| crystal | space group | system | method | remark | result | experiment |
|---|---|---|---|---|---|---|
| tetragonal CsGa3 | I-4m2 | - | DFT-r2SCAN | - | energy above hull 0.0 meV/atom; cohesive energy 2.53 eV/atom; density 5.46 g/cm³ | - |
| cubic Ca2F18Na3Th3 | I-43m | - | r²SCAN+rVV10 | - | net moment 0.00 μB/atom | - |
| trigonal Ce2Cl2Ge | P-3m1 | - | PBEsol+SOC | - | density of states within about 0.2 eV of the Fermi level 3.061 states/eV per atom; largest spin moment on one atom 0.777 μB; largest orbital moment on one atom, in size 0.720 μB | - |
| tetragonal As4Cd4Si | P-421c | - | r²SCAN+rVV10 | - | volume 22.5 Å³/atom | - |
| monoclinic NaO12Sb3Sr4 | P21/c | - | DFT-r2SCAN | - | isochoric specific heat at 298 K 0.429 J/(g K) | - |
| orthorhombic MoP2 | Cmc21 | +2.25% [001]/[010] shear strain | DFT-r2SCAN | doubtful | phonon-limited resistivity at 300 K 39.6 μΩ cm | unstrained MoP2 (orthorhombic Cmc21): resistivity = 25.78 μΩ cm (single crystal, 300 K, four-probe resistivity) |
| triclinic GaGeKSSe3 | P1 | - | DFT-HSE06 | - | energy of formation -0.76 eV/atom | - |
| orthorhombic CaGa2S4 | Fddd | gallium-on-sulfur antisite (Ga_S), 32h site at (0.0, 0.34, 0.5) | r²SCAN with HSE06 band edges | further charges may be stable | transition level above valence band (-1/-2) 2.90 eV; transition level below conduction band (-1/-2) 1.05 eV; transition level above valence band (-2/-3) 3.80 eV; transition level below conduction band (-2/-3) 0.15 eV | - |
| tetragonal O5Ti4 | I4/m | neutral oxygen vacancy (V_O), Wyckoff site 8h, x = 0.19, y = 0.59, z = 0, oxygen-rich growth | r²SCAN+U | - | change of net moment 0.0 μB | - |
| monoclinic CaCoO6Te | Cc | - | r²SCAN+U | - | mean Bader charge (Ca) 1.68 e; mean Bader charge (Co) 1.70 e; mean Bader charge (Te) 3.41 e; mean Bader charge (O) -1.13 e | - |
| Fe3(SO4)4·14H2O | P-1 | - | r²SCAN+U+rVV10 | - | electron density of states mass 19 m_e; effective density of conduction states at 300 K 2.1e+21 per cm³; distance to the next conduction band of its spin 0.01 eV; distance to the conduction bottom of the other spin 3.39 eV; hole density of states mass 15 m_e; effective density of valence states at 300 K 1.4e+21 per cm³ | - |
| orthorhombic LaNPRu2 | Cmcm | - | DFT-r2SCAN | - | electron phonon coupling lambda 0.85; three lowest branches share of lambda 26 %; superconducting temperature 8.2 K; superconducting temperature anisotropic 8.6 K; superconducting temperature by McMillan's formula 8.9 K; superconducting temperature by Allen and Dynes formula 9.4 K | - |
| TlPrTe2 | R-3m | - | DFT-HSE06 | 4f levels left out | calculated band gap 0.95 eV | - |
| orthorhombic Ca2N5TaW | Cmc21 | - | r²SCAN with spin–orbit coupling | - | valence spin splitting 19 meV; conduction spin splitting 13 meV | - |
| La3Rh3Zn | Cmcm | - | DFT-r2SCAN | - | nearest neighbours (Rh–Zn) 2.57 Å; nearest neighbours (La–Rh) 2.88 Å | - |
| tetragonal As2LaPt2 | P4/nmm | - | DFT-r2SCAN | - | mean Bader basin volume (La) 21.1 Å³; mean Bader basin volume (Pt) 21.4 Å³; mean Bader basin volume (As) 17.5 Å³ | - |
| orthorhombic CaFe4O6(0 0 1) surface | Cmcm | top layer O, then Fe, from the bulk band edges | DFT-HSE06 | - | surface electron affinity 3.98 eV | - |
| cubic Ir6RhSc | Fm-3m | - | DFT-r2SCAN | - | bulk modulus 309 GPa | - |
| Sr2ZnPdO5 | Cmc21 | Nd on Pd's site | r²SCAN with HSE06 band edges | further charges may be stable | unpaired electrons outside 4f shells (charge 0) 1; unpaired electrons outside 4f shells (charge -1) 0.00 | - |
| orthorhombic Ga3RhScSn2Y2 | Amm2 | - | DFT-r2SCAN | - | absorption of a small sphere in water (400 to 700 nm) 11 μm²/μm³; absorption of a small sphere in water (700 to 1350 nm) 3.5 μm²/μm³ | - |
| Hf2ZnN | P63/mmc | - | DFT-HSE06 | - | lowest optical phonon at the zone centre (negative if imaginary) 47.84 cm⁻¹ | - |
| orthorhombic Bi2KNaO12Ti4 | Amm2 | - | DFT-r2SCAN | - | mean electron mass 1.20 m_e | - |
| orthorhombic Al4LaRh2Sr | Amm2 | - | DFT-r2SCAN | - | colour CIELAB (L*) 74; colour CIELAB (a*) 5; colour CIELAB (b*) -1; colour CIELAB (C*) 5 | - |
| RbCuPS4 | I4/mcm | - | r²SCAN+rVV10 shifted to the HSE06 gap | - | refractive index at long wavelengths 2.18; electronic permittivity 4.77; refractive index at 589 nm 1.74; birefringence at long wavelengths 0.434; birefringence at 589 nm 0.541; onset of direct absorption at 1 per μm 1.97 eV | - |